r²SCAN run on HfB2 deposited on InP(100) finished: interface energy = 1.49 J/m²
vdW-DF2 run on Y3Ni2AuIn3 (P-62m, hexagonal), (10-10)-oriented surface, 19.5 Å film (remark: doubtful: it includes the strain energy of another functional's geometry) finished: surface energy = 0.9 J/m2
r²SCAN run on Sc2GeTe (P6_3/mmc, hexagonal) finished: plasma frequency = 2.09 eV, rms Fermi velocity = 5.15 ×10⁵ m/s, resistivity times mean free path = 60.0 ×10⁻¹⁶ Ω m², lowest plasma frequency = 1.83 eV, highest plasma frequency = 2.21 eV, resistivity times mean free path along best axis = 53.1 ×10⁻¹⁶ Ω m²
HSE run on AuGa2AlAs4 (I-42m, tetragonal) (remark: without LO-TO splitting) finished: highest zone-center phonon = 328 cm-1
r²SCAN+rVV10 run on amorphous Nb2O5-TiO2-WO3-SiO2 (29 mol% TiO2, 15.9 mol% WO3 and 10.1 mol% SiO2, balance Nb2O5) (remark: a learned potential made the glass; the cells have voids) finished: longitudinal speed of sound = 4.43 km/s, transverse speed of sound = 2.46 km/s
r²SCAN+U run on Na3MnSiO4(CO3) (P2_1/m, monoclinic) finished: nearest neighbours (C–O) = 1.27 Å, nearest neighbours (Si–O) = 1.60 Å, nearest neighbours (Mn–O) = 1.88 Å, nearest neighbours (Na–O) = 2.21 Å
r²SCAN run on Mg3AgAl3Ge2 (P-62m, hexagonal) finished: plasma frequency = 4.35 eV, rms Fermi velocity = 7.09 ×10⁵ m/s, resistivity times mean free path = 19.1 ×10⁻¹⁶ Ω m², lowest plasma frequency = 4.28 eV, highest plasma frequency = 4.39 eV, resistivity times mean free path along best axis = 18.4 ×10⁻¹⁶ Ω m²
r²SCAN run on Ba3CaP2N6 (P-3m1, trigonal) finished: energy above hull = 61 meV/atom, cohesive energy = 4.75 eV/atom, density = 4.47 g/cm³
r²SCAN run on Y2Sc2Tl2O (I4/mmm, tetragonal) finished: calculated band gap = 0.0 eV
r²SCAN+rVV10 run on fcc Cu(110)/cubic Rb2TeCl6(111) interface, lattice match 3 (remark: this method failed a lab check: work of separation) finished: work of separation = 0.978 J/m²
DSH run on Sr3CaN2Br2 (R-3m, rhombohedral) finished: calculated band gap = 3.0 eV
r²SCAN+U run on GaSnMoO6 (P4_2nm, tetragonal) finished: nearest neighbours (Mo–O) = 1.94 Å, nearest neighbours (Ga–O) = 1.96 Å, nearest neighbours (Sn–O) = 2.03 Å
G0W0 from r²SCAN run on zinc-blende ZnS (F-43m) finished: calculated excess of the least direct gap over the band gap by G0W0, before the exciton = 0.00 eV
vdW-DF-cx run on B2 YMg (Pm-3m) finished: isotropic shear modulus = 20.4 GPa, isotropic Young's modulus = 50.5 GPa [measured: shear modulus = 26.8 GPa (Voigt average from measured stiffnesses)]
a hybrid's calculation of manganese's light (HSE06 ΔSCF on r²SCAN+U's structure, scaled to measurement) run on K3Sr2Ca2Bi3F20 (Cmmm) finished: energy of Mn²⁺'s emission = 2.13 eV
HSE run on Rh4InSn6 (I-42m, tetragonal), (001)-oriented surface, 4.8 Å film (remark: doubtful: it includes the strain energy of another functional's geometry) finished: surface energy = 1.1 J/m2
r²SCAN run on BaNi2Rh (R3m) finished: field gradient Vzz (Ba) = -15.9 ×10²¹ V/m², field gradient's asymmetry (Ba) = 0.00, quadrupole coupling size (Ba) = 90.9 MHz, highest NQR line (Ba) = 45.5 MHz, field gradient Vzz (Rh) = 5.87 ×10²¹ V/m², field gradient's asymmetry (Rh) = 0.00
r²SCAN run on FeBe4Si (F-43m, cubic) finished: electron density of states mass = 3.7 m_e, effective density of conduction states at 300 K = 1.8e+20 per cm³, distance to the next conduction band = 1.56 eV, hole mass = 1.4 m_e, hole density of states mass = 4.7 m_e, effective density of valence states at 300 K = 2.6e+20 per cm³
r²SCAN run on Ca4ZnAl3 (Pmm2, orthorhombic) finished: colour CIELAB (L*) = 81, colour CIELAB (a*) = 3, colour CIELAB (b*) = 1, colour CIELAB (C*) = 3
r²SCAN run on CaLaRu2Sn2 (P4mm, tetragonal) finished: interband ε2 (0.5 eV) = 14, interband ε2 (0.75 eV) = 9.1, interband ε2 (1 eV) = 19, interband ε2 (1.25 eV) = 30, interband ε2 (1.5 eV) = 25, interband ε2 (2 eV) = 17
GW (G0W0 from r²SCAN) run on Cu4Zr2Te5S (Cm, monoclinic), +4.5% biaxial strain in the (001) plane, other dimensions held finished: calculated smallest direct gap = 0.963 eV
r²SCAN run on CaLaY4 (C2/m) finished: mean Bader basin volume (Ca) = 19.5 Å³, mean Bader basin volume (La) = 42.7 Å³, mean Bader basin volume (Y) = 36.2 Å³
Boltzmann equation in r²SCAN run on TiO(SO4) (C2/c) finished: share of the lattice thermal conductivity that is tunnelling between modes at 300 K by the Boltzmann equation in r2SCAN = 23.33 %, ratio of the best direction's lattice thermal conductivity to the worst's at 300 K by the Boltzmann equation in r2SCAN = 2.27, lattice thermal conductivity in its worst direction at 300 K by the Boltzmann equation in r2SCAN = 1.74 W/(m K), mean width of the phonons, as a share of their frequency, in r2SCAN at 300 K = 3.0 %, mean lattice thermal conductivity in r2SCAN at 300 K = 2.57 W/(m K)
r²SCAN run on Pt6AuB3 (P1, triclinic) finished: interband ε2 (0.5 eV) = 108, interband ε2 (0.75 eV) = 59, interband ε2 (1 eV) = 41, interband ε2 (1.25 eV) = 31, interband ε2 (1.5 eV) = 25, interband ε2 (2 eV) = 20